Simulation summary

monoclinic GeP, at the r2SCAN+rVV10 geometry by LC-ωPBE -> calculated electronic band gap 5.3 eV; vs measured: band gap = 0.9 eV
orthorhombic Br₂Cl₃INa₂S [Fmm2] by r2SCAN -> density 2.878 g/cc, average nearest-neighbor distance 2.544 Å, length of lattice vector a 9.690 Å, lattice parameter b 10.07 Å, unit-cell edge length c 11.15 Å, mean bond length between the Na site and its 12 nearest neighbours 3.646 Å
orthorhombic Ba₅N₆Si₂ [P2₁2₁2₁], Co on the Si site, on the 4a site, fractional coordinates 0.19, 0.63, 0.81 by r2SCAN with HSE06 band edges (remark: further charges may be stable) -> FWHM at 300 K of the luminescence from electron capture by a centre of charge +1 0.44 eV
rhombohedral FHNiO [R3m], moments at tetrahedral angles by PBEsol -> largest local magnetic moment (spin contribution) 1.559 Bohr magnetons, ΔE with respect to the FM-start solution 7.656 meV per Ni atom
Tl2GaTiBr6 [P-1] by r2SCAN+U+rVV10 -> Ti spin moment magnitude (with SOC) 0.88 Bohr magnetons
cubic Br₆Cs₂Pu [Fm3̄m] by r2SCAN+U -> E_above_hull 0.0 meV atom⁻¹, density 4.71 g/cc
tetragonal I₄O₁₂Pu [P4₂/n] by r2SCAN+rVV10 shifted to the HSE06 gap -> n(E ⊥ c) at 589 nm 2.07, refractive index at 589 nm for light polarized along c 2.16
tetragonal As₂Mg [I4₁22], Mn on the As site by the study of a defect (r2SCAN, along one configuration coordinate) -> FWHM of the defect emission band at 300 K 0.31 eV, Huang-Rhys factor of the defect 16.9
hexagonal CoRhTa [P6₃/mmc] by r2SCAN -> mean combined spin moment of each Co atom and the polarization it induces 0.81 Bohr magnetons
FePdCu [P21/m] by r2SCAN -> local magnetic moment on Fe 3.19 Bohr magnetons, local magnetic moment on Pd 0.24 Bohr magnetons, local magnetic moment on Cu 0.05 Bohr magnetons
tetragonal FeGaMn [I4mm] by PBEsol -> DOS within ~0.4 eV of EF 0.869 states/eV per atom, spin polarisation near the Fermi level 11.55 %, largest local magnetic moment (spin contribution) 0.767 Bohr magnetons
RbTlGa2Br8 [R-3] by r2SCAN+SOC -> r2SCAN band gap with spin-orbit coupling 3.66 eV
rhombohedral La₂MgO₆Sn [R3̄], mobile electrons by r2SCAN+SOC -> Seebeck coefficient S at T = 900 K and doping concentration 1e+18 cm⁻³ -865 uV/K, Seebeck coefficient S at T = 900 K and doping concentration 1e+19 cm⁻³ -667 uV/K, Seebeck coefficient S at T = 900 K and doping concentration 1e+20 cm⁻³ -469 uV/K, Seebeck coefficient S at T = 900 K and doping concentration 1e+21 cm⁻³ -276 uV/K
Al11O15N [P1], interstitial N by HSE06 (remark: further charges may be stable) -> (1+/0) charge transition level above the VBM 2.61 eV, (1+/0) charge transition level below the CBM 3.35 eV
orthorhombic BiLi₉Sb₂ [Immm], under biaxial strain of +0.75% in the (001) plane by evGW@r2SCAN -> calculated smallest valence-to-conduction band gap at the same k-point 1.410 eV
BaLaCuSe3 [Cmcm] by HSE06+SOC -> intrinsic carrier concentration at 900 K 6.7e+14 cm^-3
tetragonal Ba₂Cu₃O₆Tm [P4/mmm], (103) facet, terminated by O over O and O, from the bulk band edges by r2SCAN (remark: 4f levels left out) -> surface electron affinity χ 4.2 eV
Hf3ZrZn4 [P4/mmm] by r2SCAN -> calculated band gap with SOC 0.00 eV
chalcopyrite As₂MgSi, temperature: 300 by r2SCAN -> largest eigenvalue of κ_lat (r2SCAN, phonon BTE, T = 300 K) 21.43 W/mK, r2SCAN-BTE orientationally averaged lattice thermal conductivity at 300 K in the isotopically pure limit 21.43 W/mK, Γ_4ph/Γ_total of heat-carrying phonons at 300 K (r2SCAN, BTE) 10.1 %, κ-weighted median phonon MFP (r2SCAN, BTE, 300 K) 229.4 nm, κ_lat along the a axis at 300 K from the phonon Boltzmann equation in r2SCAN 21.06 W/mK, b-axis lattice thermal conductivity at 300 K from the Boltzmann transport equation with r2SCAN 21.06 W/mK
trigonal Cl₆CrTlV [P3̄1c] by HSE06 -> calculated smallest valence-to-conduction band separation at the same k-point 1.85 eV, calculated band gap with SOC 1.78 eV
monoclinic K₂S₆UZr [P2₁/c] by r2SCAN+rVV10 -> mean K Bader volume 20.5 Å3, mean U Bader volume 17.3 Å3, mean Zr Bader volume 12.5 Å3, mean S Bader volume 30.1 Å3
tetragonal AlAu₄Si₃Y₂ [P4̄m2] by r2SCAN -> unscreened plasma energy of the conduction electrons 4.02 eV, lowest of the three principal unscreened plasma energies 3.00 eV, first (lowest) plasmon energy 14.99 eV, solar absorptance at zero transmittance 47 %, visible light transmission (VLT) through a 10 nm film 23 %, hyperbolic bandwidth 0.00 eV
tetragonal GdSSn [P4/nmm] by MACE-MPA-0 (machine-learned potential) -> V/N 30 A^3/atom
orthorhombic FSbSr₂ [Pmmn] by r2SCAN -> density 4.35 g/cc, decomposition energy ΔEd (compound minus competing phases) 74 meV atom⁻¹, atomisation energy per atom 4.07 eV/atom
monoclinic AgCuSe₄Y₂ [Cm] by AK13 -> hole conductivity effective mass (directional harmonic mean) 1.094 m0
CaScSi3O8(OH) [P-1] by r2SCAN -> G-modulus 53.0 GPa, Young's modulus 132 GPa, Poisson's ratio (μ) 0.25, density 3.02 g/cc, inverse volume compressibility 83.3 GPa, AU 1.0
orthorhombic CsF₂H₄N [Pnma], holes by HSE06+SOC (remark: The holes are so heavy that they may hop rather than move in bands, which the calculation assumes) -> Seebeck coefficient S at T = 900 K and doping concentration 1e+18 cm⁻³ 879 uV/K, Seebeck coefficient S at T = 900 K and doping concentration 1e+19 cm⁻³ 680 uV/K, Seebeck coefficient S at T = 900 K and doping concentration 1e+20 cm⁻³ 482 uV/K, Seebeck coefficient S at T = 900 K and doping concentration 1e+21 cm⁻³ 286 uV/K
orthorhombic MgSn₂Te₃ [Fddd] by r2SCAN+rVV10 -> mean net atomic charge of Mg from Bader analysis 1.62 e, mean net atomic charge of Sn from Bader analysis 0.72 e, mean net atomic charge of Te from Bader analysis -1.02 e
beta-I₂Zr by r2SCAN+rVV10 -> G-modulus 15.6 GPa, Young's modulus 39.2 GPa, Poisson's ratio (μ) 0.26, density 5.94 g/cc, inverse volume compressibility 23.3 GPa, AU 5.8
triclinic C₁₃H₂₂SSi₂ [P1̄] by r2SCAN+rVV10 shifted to the HSE06 gap -> calculated energy difference ΔE (absorption onset minus band gap) 0.05 eV, threshold energy for direct absorption of 10 per micrometer 2.96 eV, direct absorption coefficient at 589 nm 0.00 per μm, ideal solar cell efficiency for a 0.5 μm thick absorber with direct absorption only 4.7 %
orthorhombic Ge₂IrTb [Immm] by r2SCAN -> Ge 4p orbital occupancy per atom 2.8, normalized first moment of the occupied Ge 4p projected density of states about EF -3.47 eV
rhombohedral Al₂Ti₃W₃ [R32] by HSEsol -> calculated electronic band gap 0.0 eV